First-principles data

hexagonal SnKSb in P63mc, hexagonal | PET-OMAD-S+D3(BJ) (machine-learned potential) | volume: 33.4 Å³ per atom [observed: volume 35.89 Å³/atom (diffraction)]
rhombohedral In2SeS in R3m, rhombohedral, isolated sheet, 3L | PBE+D3(BJ) | cleavage energy: 0.30 J/m²
cubic ZnCsBO3 in P213, cubic | HSE | calculated least direct gap: 4.49 eV | density: 4.13 g/cm³ | energy above competing phases: 49 meV/atom
tetragonal ScPbF5 in P4/nmm, tetragonal | r2SCAN+rVV10 | volume: 13.1 Å³ per atom
rhombohedral BiNbLi2O6 in R-3, rhombohedral | GGA-PBEsol | calculated gap between filled and empty levels: 1.074 eV
L12 Ga3Sc in Pm-3m, cubic | GGA-PBEsol | Poisson's ratio (Hill average): 0.275 | longitudinal speed of sound in a polycrystal: 4.726 km/s | transverse speed of sound in a polycrystal: 2.633 km/s | elastic Debye temperature: 342.1 K
AlTi2N MAX phase | isotropic Eliashberg theory in PBEsol | superconducting temperature by isotropic Eliashberg theory: 0.0 K
tetragonal titanium(IV) selenide in I41/amd, tetragonal | GGA-PBEsol | volume: 21.3 Å³ per atom [observed: TiSe2 (P-3m1): volume 21.80 Å³/atom (diffraction)]